First-principles data

| Crystal | Space group | Case | observed | Method | Result |
|---|---|---|---|---|---|
| fluorite CdF2 | No. 225 | - | C44 21.75 GPa (fluorite, single crystal, 300 K, ultrasonic) | rVV10 | elastic constant C33 172 GPa; elastic constant C44 19.9 GPa; elastic constant C66 19.9 GPa |
| SrGa2As2 | No. 194 | with the lattice vectors of SrGa2P2 | - | DFT-PBEsol | elastic constant C33 134.5 GPa; elastic constant C44 44.74 GPa; Poisson's ratio (Hill) 0.281; longitudinal acoustic velocity (polycrystalline average) 5.010 km s⁻¹; shear sound speed (polycrystalline) 2.766 km s⁻¹; Debye temperature derived from elastic moduli 328.0 K |
| α-B | - | 5 GPa | B (phase not stated) at ambient pressure: Poisson's ratio 0.21, longitudinal speed of sound 14.2 km/s (ceramic, ultrasonic velocity), transverse speed of sound 9 km/s, Debye temperature 1250 K (approximate value) | DFT-PBEsol | elastic constant C33 641.8 GPa; elastic constant C44 209.1 GPa; Poisson's ratio (Hill) 0.155; longitudinal acoustic velocity (polycrystalline average) 14.26 km s⁻¹; shear sound speed (polycrystalline) 9.113 km s⁻¹; Debye temperature derived from elastic moduli 1558 K |
| α-Mn3O4 | - | - | - | BEEF-vdW | elastic constant C33 120 GPa; elastic constant C44 43.6 GPa; elastic constant C66 24.8 GPa |
| V2Os | No. 164 | - | - | DFT-PBEsol | elastic constant C33 448.5 GPa; elastic constant C44 148.0 GPa; Poisson's ratio (Hill) 0.297; longitudinal acoustic velocity (polycrystalline average) 6.131 km s⁻¹; shear sound speed (polycrystalline) 3.296 km s⁻¹; Debye temperature derived from elastic moduli 464.5 K |
| europium iron garnet (Eu3Fe5O12) | - | - | C44 76.2 GPa (ultrasonic velocities) | r²SCAN0 | elastic constant C33 287 GPa; elastic constant C44 79.8 GPa; elastic constant C66 79.8 GPa |
| cubic TlMnCl3 | - | - | - | DFT (LDA) | elastic constant C33 81.6 GPa; elastic constant C44 19.5 GPa; elastic constant C66 19.5 GPa |
| ScZrS3 | P-6c2 | - | - | DFT-PBEsol | elastic constant C33 163.7 GPa; elastic constant C44 47.70 GPa; highest zone-center phonon frequency of the computed cell 358.5 cm^-1; Poisson's ratio (Hill) 0.174; longitudinal acoustic velocity (polycrystalline average) 5.146 km s⁻¹; shear sound speed (polycrystalline) 3.234 km s⁻¹ |
| Na3H2F | No. 164 | - | - | vdW-DF-cx | elastic constant C33 60.72 GPa; elastic constant C44 23.00 GPa; Poisson's ratio (Hill) 0.178; longitudinal acoustic velocity (polycrystalline average) 5.807 km s⁻¹; shear sound speed (polycrystalline) 3.633 km s⁻¹; Debye temperature derived from elastic moduli 495.9 K |
| WCu2Zn | No. 123 | - | - | HSE12 | elastic constant C33 200.2 GPa; elastic constant C44 119.1 GPa; Poisson's ratio (Hill) 0.300; longitudinal acoustic velocity (polycrystalline average) 4.796 km s⁻¹; shear sound speed (polycrystalline) 2.563 km s⁻¹; Debye temperature derived from elastic moduli 360.1 K |
| MgPd6Ga | No. 123 | - | - | DFT-PBEsol | elastic constant C33 199.6 GPa; elastic constant C44 77.19 GPa; Poisson's ratio (Hill) 0.378 |
| Mg2Sc2Au | No. 139 | - | - | DFT-PBEsol | elastic constant C33 74.76 GPa; elastic constant C44 49.70 GPa; Poisson's ratio (Hill) 0.265; longitudinal acoustic velocity (polycrystalline average) 4.465 km s⁻¹; shear sound speed (polycrystalline) 2.526 km s⁻¹; Debye temperature derived from elastic moduli 302.0 K |
| Ca2CuO3 | Immm | - | - | vdW-DF3-opt2 | elastic constant C33 274 GPa; elastic constant C44 104 GPa; elastic constant C66 40.4 GPa |
| KNbO3 | No. 221 | - | C44 90 GPa (cubic perovskite) | LAK | elastic constant C33 408 GPa; elastic constant C44 100 GPa; elastic constant C66 100 GPa |
| Y2ZnNi3 | No. 166 | - | - | DFT-HSE06 | elastic constant C33 191.0 GPa; elastic constant C44 20.37 GPa; Poisson's ratio (Hill) 0.337; longitudinal acoustic velocity (polycrystalline average) 4.625 km s⁻¹; shear sound speed (polycrystalline) 2.293 km s⁻¹; Debye temperature derived from elastic moduli 303.0 K |
| Hf3AuCu2Zn3 | No. 189 | - | - | DFT-PBEsol | elastic constant C33 141.2 GPa; elastic constant C44 92.81 GPa; Poisson's ratio (Hill) 0.352; longitudinal acoustic velocity (polycrystalline average) 4.112 km s⁻¹; shear sound speed (polycrystalline) 1.965 km s⁻¹; Debye temperature derived from elastic moduli 260.7 K |
| ZrCu2Ga | No. 194 | - | - | DFT-PBEsol | elastic constant C33 232.0 GPa; elastic constant C44 66.93 GPa; Poisson's ratio (Hill) 0.303; longitudinal acoustic velocity (polycrystalline average) 5.360 km s⁻¹; shear sound speed (polycrystalline) 2.851 km s⁻¹; Debye temperature derived from elastic moduli 385.9 K |
| gamma-Ni2SiO4 | - | - | C44 106 GPa (spinel, single crystal, 298 K) | DFT-PBE | elastic constant C33 320 GPa; elastic constant C44 84.3 GPa; elastic constant C66 84.3 GPa |
| Pd2Cu2Zn | No. 139 | - | - | DFT-PBEsol | elastic constant C33 193.9 GPa; elastic constant C44 103.6 GPa; Poisson's ratio (Hill) 0.350; longitudinal acoustic velocity (polycrystalline average) 4.922 km s⁻¹; shear sound speed (polycrystalline) 2.366 km s⁻¹; Debye temperature derived from elastic moduli 337.5 K |
| Mo5B2As | I4/mcm | - | - | DFT-r2SCAN | elastic constant C33 324.8 GPa; elastic constant C44 139.5 GPa; Poisson's ratio (Hill) 0.314; longitudinal acoustic velocity (polycrystalline average) 6.741 km s⁻¹; shear sound speed (polycrystalline) 3.513 km s⁻¹; Debye temperature derived from elastic moduli 500.0 K |
| HfNbCGa | No. 186 | - | - | DFT-PBEsol | elastic constant C33 275.8 GPa; elastic constant C44 128.1 GPa; Poisson's ratio (Hill) 0.234; longitudinal acoustic velocity (polycrystalline average) 5.726 km s⁻¹; shear sound speed (polycrystalline) 3.373 km s⁻¹; Debye temperature derived from elastic moduli 452.0 K |
| NaMgF3 | No. 62 | - | - | revPBE+D3 | elastic constant C33 114 GPa; elastic constant C44 39.0 GPa; elastic constant C66 43.5 GPa |
| V2WMn2 | R-3m | - | - | DFT-HSE06 | elastic constant C33 426.6 GPa; elastic constant C44 144.1 GPa; Poisson's ratio (Hill) 0.290; longitudinal acoustic velocity (polycrystalline average) 6.398 km s⁻¹; shear sound speed (polycrystalline) 3.476 km s⁻¹; Debye temperature derived from elastic moduli 498.0 K |
| LaPt2Al3 | No. 191 | - | - | DFT-PBEsol | elastic constant C33 247.1 GPa; elastic constant C44 60.84 GPa; Drude ħω_p (rms average over x, y and z) 5.656 eV; Drude plasma frequency for light polarized in the basal plane 5.499 eV; Drude plasma energy ħω_p along the c axis 5.957 eV; (ρλ)_avg over directions 11.01 10⁻¹⁶ Ω m² |
| BaSbAsO6 | P312 | - | - | DFT-r2SCAN | elastic constant C33 132.5 GPa; elastic constant C44 38.34 GPa; Poisson's ratio (Hill) 0.301; longitudinal acoustic velocity (polycrystalline average) 5.694 km s⁻¹; shear sound speed (polycrystalline) 3.036 km s⁻¹; Debye temperature derived from elastic moduli 412.4 K |
| Ca3Cr2Si3O12 garnet | - | - | C44 84 GPa (uvarovite, garnet, single crystal, 298 K) | rev-vdW-DF2 | elastic constant C33 291 GPa; elastic constant C44 79.6 GPa; elastic constant C66 79.6 GPa |
| α-Mg3Bi2 | No. 164 | - | - | revTPSS | elastic constant C33 71.6 GPa; elastic constant C44 16.5 GPa; elastic constant C66 14.5 GPa |
| rock-salt YSb | Fm-3m | - | - | r²SCAN+D4 | elastic constant C33 158 GPa; elastic constant C44 28.5 GPa; elastic constant C66 28.5 GPa |
| A15 Nb3Sn | Pm-3n | - | C44 40.8 GPa (A15) | PBE0 | elastic constant C33 189 GPa; elastic constant C44 8.2 GPa; elastic constant C66 8.2 GPa |
| CaGeN | No. 129 | - | - | DFT-HSE06 | elastic constant C33 287.2 GPa; elastic constant C44 56.30 GPa; Poisson's ratio (Hill) 0.238; longitudinal acoustic velocity (polycrystalline average) 6.092 km s⁻¹; shear sound speed (polycrystalline) 3.571 km s⁻¹; Debye temperature derived from elastic moduli 469.4 K |
| powellite (CaMoO4) | - | - | C33 126.5 GPa (tetragonal, single crystal, 298 K), C44 36.9 GPa (tetragonal 4/m, single crystal), C66 46.1 GPa (single crystal, 293 K) | rev-vdW-DF2 | elastic constant C33 126 GPa; elastic constant C44 35.0 GPa; elastic constant C66 43.3 GPa |
| Zr2SnC MAX phase | P63/mmc | - | - | DFT-PBE | elastic constant C33 227 GPa; elastic constant C44 88.8 GPa; elastic constant C66 81.9 GPa |